r²SCAN gives RbKZnGe (space group Amm2, No. 38) a conduction-band effective mass of 0.69 m_0.
r²SCAN gives Zr₅TiRh₆ (space group C2/m, No. 12) a ρ × λ (worst axis) of 40.6 ×10⁻¹⁶ Ω m².
rev-vdW-DF2 predicts that 3R-WS₂ (space group R3m, No. 160) (+4.5% equibiaxial strain in (0001)) (remark: without LO-TO splitting) has a highest phonon wavenumber at q = 0 (without LO–TO splitting) of 406 cm⁻¹. Experimentally, WS2 (P63/mmc) has a highest zone-centre phonon of 438 cm⁻¹ (at 300 K, by infrared reflectance, on a pressed pellet).
r²SCAN predicts that Nb4Al3 (space group P6/mmm) has a second-order elastic constant C11 of 282 GPa, a second-order elastic constant C12 of 108 GPa, a second-order elastic constant C13 of 89.8 GPa, a second-order elastic constant C33 of 352 GPa and a second-order elastic constant C44 of 88.2 GPa.
r²SCAN predicts that TaP₂ (space group C2/m, No. 12) has an incompressibility of 172 GPa.
r²SCAN+U gives BaDyFe₄O₇ (space group P2₁, No. 4) an average net Bader charge per Ba atom of 1.58 e, an average net Bader charge per Dy atom of 2.21 e, an average net Bader charge per Fe atom of 1.45 e and an average net Bader charge per O atom of -1.37 e.
r²SCAN+DMFT at 600 K with a fixed double counting predicts that Ti₅Ga₂C₃ (space group R-3m, No. 166) has a minimum of the magnetic-ion character at the VBM and at the CBM (DMFT, 0 if gapless or if the gap is set by a wide band) of 0.00 %.
r²SCAN+rVV10 with dielectric-dependent hybrid r²SCAN band edges gives the InP(100) (F-43m)/AlGaAs₂(001) (P-4m2) [zincblende (100)] interface, fit 4 (remark: not checked against measurements) a VBO (InP relative to AlGaAs₂) of -0.20 eV and a CBO (InP relative to AlGaAs₂) of -0.52 eV.
G0W0@r²SCAN predicts that Cd4TeSeS2 (space group I-42m) has a theoretical Eg^QP (G₀W₀) of 1.82 eV.
r²SCAN+rVV10 gives C₈H₂₄Cu₅N₃₄ (space group P-1, No. 2) a closest N–H contact distance of 1.02 Å, a closest C–H contact distance of 1.09 Å, a shortest N–N distance of 1.14 Å, a closest C–N contact distance of 1.47 Å and a closest Cu–N contact distance of 1.94 Å.
r²SCAN+rVV10 with HSE06 band edges predicts that a Pr_K center in K₂Mg₂AsP (space group P4mm, No. 99) (1b site (0.5, 0.5, 0.28), under growth conditions most favorable to the defect) has a formation energy with the Fermi level at midgap of 1.30 eV.
r²SCAN predicts that Cs2AgCdF6 (space group I4/mmm) has a number of electrons in occupied 5p states per Cs atom of 6.0, a barycentre of the filled part of the Cs 5p band referenced to the valence band edge Ev of -5.97 eV, a number of electrons in occupied 4d states per Ag atom of 9.3, a barycentre of the filled part of the Ag 4d band referenced to the valence band edge Ev of -2.60 eV, a number of electrons in occupied 4d states per Cd atom of 9.9 and a barycentre of the filled part of the Cd 4d band referenced to the valence band edge Ev of -6.21 eV.
PBEsol+DMFT gives a v_Ag× center in Pd₄Ag (space group R-3m, No. 166) (35-atom host supercell) a long-time d-shell moment in the paramagnet (maximum over sites) of 0.146 Bohr magnetons and a largest equal-time local magnetic moment of any d shell of 0.721 Bohr magnetons.
r²SCAN gives Ta₄Mo (space group I4/mmm, No. 139) an electronic density of states at the Fermi level N(EF) of 1.08 per eV per atom.
r²SCAN gives Li3Mg2TaO6 (space group C2/m) a shear modulus G of 77 GPa and a Young modulus of 188 GPa.
r²SCAN with HSE06 band edges predicts that a F_Se center in Cu₂CdSiSe₂S₂ (space group C2, No. 5) (in the growth environment that most promotes this defect) (remark: further charges may be stable) has a formation energy with the Fermi level at midgap of 1.47 eV.